r2SCAN gives titanium dodecaberyllide (TiBe$_{12}$) [I4/mmm] an isochoric molar heat capacity at 50 K of 3 J/(mol K), an isochoric molar heat capacity at 100 K of 31 J/(mol K), an isochoric molar heat capacity at 200 K of 133 J/(mol K), an isochoric molar heat capacity at 298 K of 205 J/(mol K), an isochoric molar heat capacity at 600 K of 286 J/(mol K) and an isochoric molar heat capacity at 1000 K of 309 J/(mol K). As measured, TiBe12 (I4/mmm) has a heat capacity of 222 J/(mol K) (303.15 K). r²SCAN+rVV10 gives Cs1 Nd1 Te2 [R$\bar{3}$m] an isochoric molar heat capacity at 50 K of 62.8 J/(mol K), an isochoric molar heat capacity at 100 K of 87.6 J/(mol K), an isochoric molar heat capacity at 200 K of 96.4 J/(mol K), an isochoric molar heat capacity at 298 K of 98.4 J/(mol K), an isochoric molar heat capacity at 600 K of 99.2 J/(mol K) and an isochoric molar heat capacity at 1000 K of 99.6 J/(mol K). r²SCAN+rVV10 predicts that B2 Ba1 Se4 [Cc] has an isochoric molar heat capacity at 50 K of 57.4 J/(mol K), an isochoric molar heat capacity at 100 K of 95.2 J/(mol K), an isochoric molar heat capacity at 200 K of 128.1 J/(mol K), an isochoric molar heat capacity at 298 K of 145.6 J/(mol K), an isochoric molar heat capacity at 600 K of 165.2 J/(mol K) and an isochoric molar heat capacity at 1000 K of 170.8 J/(mol K). r²SCAN+U gives Ag2 F8 Ni1 Rh1 [P2/m] an isochoric molar heat capacity at 50 K of 70 J/(mol K), an isochoric molar heat capacity at 100 K of 140 J/(mol K), an isochoric molar heat capacity at 200 K of 224 J/(mol K), an isochoric molar heat capacity at 298 K of 258 J/(mol K), an isochoric molar heat capacity at 600 K of 288 J/(mol K) and an isochoric molar heat capacity at 1000 K of 295 J/(mol K). r2SCAN gives pyrochlore Sm$_2$Tc$_2$O$_7$ an isochoric molar heat capacity at 50 K of 34 J/(mol K), an isochoric molar heat capacity at 100 K of 89 J/(mol K), an isochoric molar heat capacity at 200 K of 172 J/(mol K), an isochoric molar heat capacity at 298 K of 214 J/(mol K), an isochoric molar heat capacity at 600 K of 256 J/(mol K) and an isochoric molar heat capacity at 1000 K of 267 J/(mol K). r2SCAN predicts that Al2 Ni1 S4 [P4$_1$22] has an isochoric molar heat capacity at 50 K of 18.2 J/(mol K), an isochoric molar heat capacity at 100 K of 67.2 J/(mol K), an isochoric molar heat capacity at 200 K of 128.1 J/(mol K), an isochoric molar heat capacity at 298 K of 150.5 J/(mol K), an isochoric molar heat capacity at 600 K of 168.0 J/(mol K) and an isochoric molar heat capacity at 1000 K of 172.2 J/(mol K). r²SCAN+U predicts that MnTa2O6 [Pbcn] has an isochoric molar heat capacity at 50 K of 25.2 J/(mol K), an isochoric molar heat capacity at 100 K of 71.1 J/(mol K), an isochoric molar heat capacity at 200 K of 135.0 J/(mol K), an isochoric molar heat capacity at 298 K of 169.2 J/(mol K), an isochoric molar heat capacity at 600 K of 207.0 J/(mol K) and an isochoric molar heat capacity at 1000 K of 217.8 J/(mol K). r2SCAN predicts that Y-124 (Ba$_2$YCu$_4$O$_8$) [Cmmm] has an isochoric molar heat capacity at 50 K of 61 J/(mol K), an isochoric molar heat capacity at 100 K of 154 J/(mol K), an isochoric molar heat capacity at 200 K of 264 J/(mol K), an isochoric molar heat capacity at 298 K of 314 J/(mol K), an isochoric molar heat capacity at 600 K of 357 J/(mol K) and an isochoric molar heat capacity at 1000 K of 368 J/(mol K). Experimentally, it has a heat capacity of 321 J/(mol K) (298 K, approximate value). r2SCAN gives double perovskite Sr$_2$LuNbO$_6$ an isochoric molar heat capacity at 50 K of 42 J/(mol K), an isochoric molar heat capacity at 100 K of 102 J/(mol K), an isochoric molar heat capacity at 200 K of 172 J/(mol K), an isochoric molar heat capacity at 298 K of 204 J/(mol K), an isochoric molar heat capacity at 600 K of 236 J/(mol K) and an isochoric molar heat capacity at 1000 K of 244 J/(mol K). r2SCAN predicts that rocksalt manganous sulfide (MnS) has an isochoric molar heat capacity at 50 K of 12.8 J/(mol K), an isochoric molar heat capacity at 100 K of 30.4 J/(mol K), an isochoric molar heat capacity at 200 K of 43.2 J/(mol K), an isochoric molar heat capacity at 298 K of 46.6 J/(mol K), an isochoric molar heat capacity at 600 K of 49.0 J/(mol K) and an isochoric molar heat capacity at 1000 K of 49.6 J/(mol K). In the lab, MnS (Fm-3m) shows a heat capacity of 50 J/(mol K) (298 K). r2SCAN gives Ag1 Hf2 [I4/mmm] an isochoric molar heat capacity at 50 K of 35.1 J/(mol K), an isochoric molar heat capacity at 100 K of 60.0 J/(mol K), an isochoric molar heat capacity at 200 K of 70.5 J/(mol K), an isochoric molar heat capacity at 298 K of 72.9 J/(mol K), an isochoric molar heat capacity at 600 K of 74.4 J/(mol K) and an isochoric molar heat capacity at 1000 K of 74.7 J/(mol K). r2SCAN gives AgZn2AlS4 [I-42m] an isochoric molar heat capacity at 50 K of 51.2 J/(mol K), an isochoric molar heat capacity at 100 K of 101.6 J/(mol K), an isochoric molar heat capacity at 200 K of 156.8 J/(mol K), an isochoric molar heat capacity at 298 K of 177.6 J/(mol K), an isochoric molar heat capacity at 600 K of 193.6 J/(mol K) and an isochoric molar heat capacity at 1000 K of 197.6 J/(mol K). r²SCAN+U gives Ga2 O8 V3 [C2/c] an isochoric molar heat capacity at 50 K of 22 J/(mol K), an isochoric molar heat capacity at 100 K of 78 J/(mol K), an isochoric molar heat capacity at 200 K of 178 J/(mol K), an isochoric molar heat capacity at 298 K of 237 J/(mol K), an isochoric molar heat capacity at 600 K of 296 J/(mol K) and an isochoric molar heat capacity at 1000 K of 313 J/(mol K). r²SCAN+U gives Co1 Cu1 O3 [R$\bar{3}$] an isochoric molar heat capacity at 50 K of 4.5 J/(mol K), an isochoric molar heat capacity at 100 K of 23.5 J/(mol K), an isochoric molar heat capacity at 200 K of 63.5 J/(mol K), an isochoric molar heat capacity at 298 K of 88.5 J/(mol K), an isochoric molar heat capacity at 600 K of 113.5 J/(mol K) and an isochoric molar heat capacity at 1000 K of 120.5 J/(mol K). r2SCAN gives Al1 O6 Ta2 [P4$_2$/mnm] an isochoric molar heat capacity at 50 K of 18.9 J/(mol K), an isochoric molar heat capacity at 100 K of 55.8 J/(mol K), an isochoric molar heat capacity at 200 K of 123.3 J/(mol K), an isochoric molar heat capacity at 298 K of 162.9 J/(mol K), an isochoric molar heat capacity at 600 K of 205.2 J/(mol K) and an isochoric molar heat capacity at 1000 K of 216.9 J/(mol K). r²SCAN+rVV10 predicts that Mo1 O6 Te1 Zn1 [P2$_1$2$_1$2] has an isochoric molar heat capacity at 50 K of 35.1 J/(mol K), an isochoric molar heat capacity at 100 K of 83.7 J/(mol K), an isochoric molar heat capacity at 200 K of 141.3 J/(mol K), an isochoric molar heat capacity at 298 K of 171.0 J/(mol K), an isochoric molar heat capacity at 600 K of 206.1 J/(mol K) and an isochoric molar heat capacity at 1000 K of 216.9 J/(mol K). r²SCAN+rVV10 gives Cr2 Te4 Ti1 [C2/m] an isochoric molar heat capacity at 50 K of 62.3 J/(mol K), an isochoric molar heat capacity at 100 K of 122.5 J/(mol K), an isochoric molar heat capacity at 200 K of 158.2 J/(mol K), an isochoric molar heat capacity at 298 K of 166.6 J/(mol K), an isochoric molar heat capacity at 600 K of 172.9 J/(mol K) and an isochoric molar heat capacity at 1000 K of 173.6 J/(mol K). r2SCAN predicts that As2 Ni2 Sr1 [I4/mmm] has an isochoric molar heat capacity at 50 K of 45.5 J/(mol K), an isochoric molar heat capacity at 100 K of 86.0 J/(mol K), an isochoric molar heat capacity at 200 K of 112.0 J/(mol K), an isochoric molar heat capacity at 298 K of 119.0 J/(mol K), an isochoric molar heat capacity at 600 K of 123.0 J/(mol K) and an isochoric molar heat capacity at 1000 K of 124.0 J/(mol K). r2SCAN gives Cu2 O4 Zn1 [Fd$\bar{3}$m] an isochoric molar heat capacity at 50 K of 12.6 J/(mol K), an isochoric molar heat capacity at 100 K of 45.5 J/(mol K), an isochoric molar heat capacity at 200 K of 102.2 J/(mol K), an isochoric molar heat capacity at 298 K of 133.0 J/(mol K), an isochoric molar heat capacity at 600 K of 162.4 J/(mol K) and an isochoric molar heat capacity at 1000 K of 170.1 J/(mol K). r2SCAN predicts that LaAsO4 [I41/a] has an isochoric molar heat capacity at 50 K of 19.2 J/(mol K), an isochoric molar heat capacity at 100 K of 51.6 J/(mol K), an isochoric molar heat capacity at 200 K of 90.6 J/(mol K), an isochoric molar heat capacity at 298 K of 112.2 J/(mol K), an isochoric molar heat capacity at 600 K of 136.8 J/(mol K) and an isochoric molar heat capacity at 1000 K of 144.6 J/(mol K). r2SCAN gives Ca2Sc2Si2O [I4/mmm] an isochoric molar heat capacity at 50 K of 24.5 J/(mol K), an isochoric molar heat capacity at 100 K of 81.9 J/(mol K), an isochoric molar heat capacity at 200 K of 137.2 J/(mol K), an isochoric molar heat capacity at 298 K of 155.4 J/(mol K), an isochoric molar heat capacity at 600 K of 169.4 J/(mol K) and an isochoric molar heat capacity at 1000 K of 172.9 J/(mol K). r2SCAN predicts that germanium(IV) oxide (GeO$_2$) [Ama2] has an isochoric molar heat capacity at 50 K of 10.2 J/(mol K), an isochoric molar heat capacity at 100 K of 23.4 J/(mol K), an isochoric molar heat capacity at 200 K of 41.4 J/(mol K), an isochoric molar heat capacity at 298 K of 52.2 J/(mol K), an isochoric molar heat capacity at 600 K of 66.6 J/(mol K) and an isochoric molar heat capacity at 1000 K of 71.4 J/(mol K). In experiments on GeO2 (amorphous), the heat capacity is 52 J/(mol K) (293 K). r²SCAN+U gives sodium iron trifluoride (NaFeF$_3$) [Cmcm] an isochoric molar heat capacity at 50 K of 19.5 J/(mol K), an isochoric molar heat capacity at 100 K of 57.0 J/(mol K), an isochoric molar heat capacity at 200 K of 96.5 J/(mol K), an isochoric molar heat capacity at 298 K of 110.0 J/(mol K), an isochoric molar heat capacity at 600 K of 121.0 J/(mol K) and an isochoric molar heat capacity at 1000 K of 123.5 J/(mol K). r2SCAN gives neodymium oxycyanamide (Nd$_2$O$_2$(CN$_2$)) [P$\bar{3}$m1] an isochoric molar heat capacity at 50 K of 22.4 J/(mol K), an isochoric molar heat capacity at 100 K of 60.9 J/(mol K), an isochoric molar heat capacity at 200 K of 107.1 J/(mol K), an isochoric molar heat capacity at 298 K of 129.5 J/(mol K), an isochoric molar heat capacity at 600 K of 154.7 J/(mol K) and an isochoric molar heat capacity at 1000 K of 165.2 J/(mol K). r2SCAN gives berlinite (aluminium orthophosphate) (AlPO4) [P3$_1$21] an isochoric molar heat capacity at 50 K of 14.4 J/(mol K), an isochoric molar heat capacity at 100 K of 34.8 J/(mol K), an isochoric molar heat capacity at 200 K of 67.2 J/(mol K), an isochoric molar heat capacity at 298 K of 90.0 J/(mol K), an isochoric molar heat capacity at 600 K of 124.8 J/(mol K) and an isochoric molar heat capacity at 1000 K of 139.2 J/(mol K). Measurements on AlPO4 (P3121) find a heat capacity of 93.18 J/(mol K) (298.15 K, low-temperature calorimetry). r2SCAN gives calcium boride (CaB$_6$) [Pm$\bar{3}$m] an isochoric molar heat capacity at 50 K of 11.2 J/(mol K), an isochoric molar heat capacity at 100 K of 29.4 J/(mol K), an isochoric molar heat capacity at 200 K of 63.0 J/(mol K), an isochoric molar heat capacity at 298 K of 92.4 J/(mol K), an isochoric molar heat capacity at 600 K of 141.4 J/(mol K) and an isochoric molar heat capacity at 1000 K of 161.0 J/(mol K). r²SCAN+rVV10 gives C$_4$H$_{12}$N$_2$S$_2$Zn [C2/c] an isochoric molar heat capacity at 50 K of 52 J/(mol K), an isochoric molar heat capacity at 100 K of 94 J/(mol K), an isochoric molar heat capacity at 200 K of 149 J/(mol K), an isochoric molar heat capacity at 298 K of 195 J/(mol K), an isochoric molar heat capacity at 600 K of 311 J/(mol K) and an isochoric molar heat capacity at 1000 K of 393 J/(mol K). r²SCAN+U predicts that K$_2$Mn(SO$_4$)$_2$·2H$_2$O [P$\bar{1}$] has an isochoric molar heat capacity at 50 K of 70 J/(mol K), an isochoric molar heat capacity at 100 K of 150 J/(mol K), an isochoric molar heat capacity at 200 K of 236 J/(mol K), an isochoric molar heat capacity at 298 K of 291 J/(mol K), an isochoric molar heat capacity at 600 K of 376 J/(mol K) and an isochoric molar heat capacity at 1000 K of 418 J/(mol K). r2SCAN gives Cu1 O2 Sr1 [Cmcm] an isochoric molar heat capacity at 50 K of 15.2 J/(mol K), an isochoric molar heat capacity at 100 K of 41.2 J/(mol K), an isochoric molar heat capacity at 200 K of 71.2 J/(mol K), an isochoric molar heat capacity at 298 K of 84.0 J/(mol K), an isochoric molar heat capacity at 600 K of 95.2 J/(mol K) and an isochoric molar heat capacity at 1000 K of 98.0 J/(mol K). r²SCAN+rVV10 gives Ag3 Bi2 Cs1 K2 [R$\bar{3}$m] an isochoric molar heat capacity at 50 K of 130.4 J/(mol K), an isochoric molar heat capacity at 100 K of 175.2 J/(mol K), an isochoric molar heat capacity at 200 K of 192.8 J/(mol K), an isochoric molar heat capacity at 298 K of 196.8 J/(mol K), an isochoric molar heat capacity at 600 K of 198.4 J/(mol K) and an isochoric molar heat capacity at 1000 K of 199.2 J/(mol K). r²SCAN+rVV10 gives TiC$_2$N$_6$H$_{12}$F$_6$ [C2/m] an isochoric molar heat capacity at 50 K of 73 J/(mol K), an isochoric molar heat capacity at 100 K of 151 J/(mol K), an isochoric molar heat capacity at 200 K of 256 J/(mol K), an isochoric molar heat capacity at 298 K of 329 J/(mol K), an isochoric molar heat capacity at 600 K of 456 J/(mol K) and an isochoric molar heat capacity at 1000 K of 535 J/(mol K). r²SCAN+rVV10 gives Ba4ZrSe6 [R-3c] an isochoric molar heat capacity at 50 K of 132 J/(mol K), an isochoric molar heat capacity at 100 K of 219 J/(mol K), an isochoric molar heat capacity at 200 K of 258 J/(mol K), an isochoric molar heat capacity at 298 K of 267 J/(mol K), an isochoric molar heat capacity at 600 K of 273 J/(mol K) and an isochoric molar heat capacity at 1000 K of 274 J/(mol K).